crystal, space group, case, measured, method, remark, result
Cl6CrCuK, #5, -, -, r2SCAN+U+rVV10, -, mean spins with what they induce (Cu) 1 μB; mean spins with what they induce (Cr) 3 μB
Cr2Rb5S6, #15, -, -, r2SCAN+rVV10, -, field gradient Vzz (Cr) -2.82 ×10²¹ V/m²; field gradient's asymmetry (Cr) 0.47; quadrupole coupling size (Cr) 10.2 MHz; highest NQR line (Cr) 5.30 MHz
BF9Ge3, #14, -, -, r2SCAN+rVV10 shifted to the HSE06 gap, -, onset of direct absorption at 1 per μm 6.40 eV; theoretical onset above band gap 0.06 eV; onset of direct absorption at 10 per μm 6.51 eV; direct absorption at 589 nm 0.00 per μm; efficiency of an ideal solar cell 0.5 μm thick by direct absorption 0.0 %
NSc2YZn, #123, -, -, LDA+U+SOC, -, density of states within about 0.2 eV of the Fermi level 0.875 states/eV per atom
AuGeF6, P-1, -, -, r2SCAN+rVV10, -, energy above hull 0.0 meV/atom; cohesive energy 3.66 eV/atom; density 6.20 g/cm³; formation energy with spin-orbit coupling -2.013 eV/atom
Ni3Si (100) on a NiGe (001) substrate, -, -, -, r2SCAN+rVV10, -, work of separation 4.03 J/m²; shortest distance across 2.31 Å; contact potential 0.42 eV
Au2Ca6Rh, #189, -, -, r²SCAN, -, permittivity at 633 nm (ε1) -7.9; permittivity at 633 nm (ε2) 12
cubic calcium fluoride, -, Ca-site La next to a F interstitial (La_Ca–F_i), -, r²SCAN, -, transition level above valence band (+1/0) 0.27 eV
Hf4AgIn3, I4/mmm, +3% biaxial strain in the (100) plane, -, optB88-vdW, -, theoretical band gap 0.00 eV
SrAu2Sn2, C2/m, -, -, r²SCAN, -, interband ε2 (0.5 eV) 34; interband ε2 (0.75 eV) 16; interband ε2 (1 eV) 13; interband ε2 (1.25 eV) 13; interband ε2 (1.5 eV) 16; interband ε2 (2 eV) 14
Cs3NdSe6Tm2, #12, -, -, r2SCAN+rVV10, -, "electrons per atom (filled shells, Cs 5p) 6.0; band centre from the valence band top (filled shells, Cs 5p) -8.32 eV; electrons per atom (filled shells, Nd 5d) 1.8; electrons per atom (filled shells, Tm 5d) 1.8; electrons per atom (filled shells, Se 4p) 4.9; band centre from the valence band top (filled shells, Se 4p) -1.49 eV"
BiCaSc, #129, -, -, r2SCAN+rVV10, -, states at the Fermi level 0.69 per eV per atom
LiPN2, I-42d, (100) surface, -, r²SCAN, -, surface energy 2.34 J/m²
H2HfTe, #160, absolute temperature 300 K, -, r²SCAN, -, lattice thermal conductivity 7.4 W/(m K); isotopically pure lattice thermal conductivity 7.5 W/(m K); lattice thermal conductivity in 100 nm grains 4.9 W/(m K); lattice thermal diffusivity 4.0 mm²/s; isochoric heat capacity 1.85 MJ/(m³ K); heat capacity weighted anharmonic linewidth percent of frequency 3.5
BaGeSe2, Pmc21, at 300 K, -, r2SCAN+rVV10, -, median free path (heat carriers) 18 nm; median speed (heat carriers) 1.8 km/s; median lifetime (heat carriers) 9.5 ps
SrTaIr, P4/nmm, "neutral Sr-on-Ta antisite, 24-atom cell, from the pure elements", -, GGA-PBEsol, -, defect formation energy 1.94 eV
La5In4Ge, P4/mmm, -, -, r²SCAN, -, absorption of a small sphere in water (400 to 700 nm) 17 μm²/μm³; absorption of a small sphere in water (700 to 1350 nm) 4.4 μm²/μm³
Cs3Na2P3Sn, #64, -, -, r2SCAN+rVV10, -, rms displacement along one axis at 0 K (Cs) 0.050 Å; rms displacement along one axis at 0 K (Na) 0.070 Å; rms displacement along one axis at 0 K (Sn) 0.039 Å; rms displacement along one axis at 0 K (P) 0.057 Å
lithium thiophosphate, #31, p-type carriers, -, r2SCAN+SOC, -, Seebeck coefficient at 900 K (doping 1e+18 per cm³) 796 μV/K; Seebeck coefficient at 900 K (doping 1e+19 per cm³) 598 μV/K; Seebeck coefficient at 900 K (doping 1e+20 per cm³) 401 μV/K; Seebeck coefficient at 900 K (doping 1e+21 per cm³) 213 μV/K
ordered K0.5Li0.5CuCl2, #23, -, -, r2SCAN+rVV10, -, elastic constant (C44) 6.3 GPa; elastic constant (C55) 8.2 GPa; elastic constant (C66) 13.0 GPa
GeMnO6Ti2, #146, -, -, r2SCAN+U and HSE06, -, elastic constant (C11) 244 GPa; elastic constant (C12) 122 GPa; elastic constant (C13) 79.7 GPa; elastic constant (C33) 98.5 GPa; elastic constant (C44) 24.7 GPa; elastic constant (C14) 9.5 GPa
BaS3Sn, #167, -, -, MS1, -, volume 25.6 Å³ per atom
CeK2SrTe4, #10, -, -, r2SCAN+rVV10, -, nearest neighbours (Ce–Te) 3.07 Å; nearest neighbours (Sr–Te) 3.29 Å; nearest neighbours (K–Te) 3.43 Å
CaZrP2, R3m, "(11-20) surface, 3.8 Å film", -, HSE06+BSE, -, binding energy of the lowest direct exciton 0.670 eV; energy of the lowest bright exciton 0.642 eV
rock-salt TiC, Fm-3m, -, "shear modulus = 187 GPa (single-crystal shear modulus on the glide plane), Young's modulus = 450 GPa (refractory fibre), C11 = 512 GPa (single crystal), C12 = 113 GPa (NaCl structure), C44 = 178 GPa (halite, single crystal), Poisson's ratio = 0.19", MEAM (force field), -, shear modulus (Hill average) 156.8 GPa; Young's modulus (Hill average) 387.1 GPa; elastic constant C11 524.3 GPa; elastic constant C12 101.9 GPa; elastic constant C44 128.3 GPa; Poisson's ratio (Hill average) 0.234
Ca2GaZn, #38, -, -, r²SCAN, -, resistivity times mean free path along worst axis 35.8 ×10⁻¹⁶ Ω m²
NiCu5, Cmmm, -, -, r²SCAN, -, bulk modulus 174 GPa
Co0.63Cr0.2Zr0.17 glass, -, -, -, r²SCAN, a learned potential made the glass, harmonic heat capacity (500 K) 0.386 J/(g K); harmonic heat capacity (600 K) 0.389 J/(g K)
ordered Ta0.25Nb0.75Ir, #51, -, -, r²SCAN, -, absorption of a small sphere in water (400 to 700 nm) 10 μm²/μm³; absorption of a small sphere in water (700 to 1350 nm) 4.7 μm²/μm³
Bi3LaMn4O12, #6, -, -, r²SCAN, -, states at Fermi level with spin-orbit coupling 0.13 per eV per atom
NiAs-type vanadium phosphide(10-11) surface, -, "terminated by half a plane of V, with P beneath", -, r²SCAN, -, outer atoms move out from slab middle (V) -0.22 Å
Ba2Bi4GaLi3, #115, -, -, r2SCAN+rVV10, -, volume 28.2 Å³ per atom